Calculated properties

formula; space group; case; method; result; experiment
PbPd9; Cmmm; compare: mixture; DFT-LDA; "volume in the local-density approximation 14.85 Å3/atom; E_f (LDA) -0.105 eV per atom; largest atomic magnetic moment in the local density approximation 0.00 Bohr magnetons"; -
CrKP4O12; C2/m; -; r2SCAN+U; "number of electrons in occupied 3p states per K atom 6.0; potassium 3p band centre (filled states only, valence band top at zero) -10.97 eV; number of electrons in occupied 3d states per Cr atom 4.0; chromium 3d band centre (filled states only, valence band top at zero) -2.24 eV; number of electrons in occupied 3p states per P atom 1.1; phosphorus 3p band centre (filled states only, valence band top at zero) -6.20 eV"; -
NbSc2LiO6; R3; ε_biax = +3% in the (0001) plane; HSE06 hybrid DFT; calculated band gap 5.37 eV; -
columbite-type Nb2MgO6; -; -; DFT (PBE); "a 14.331 Å; b lattice parameter 5.790 Å; c-axis length 5.067 Å"; a = 14.188, b = 5.7, c = 5.033 Å (diffraction, on the paper's own axes)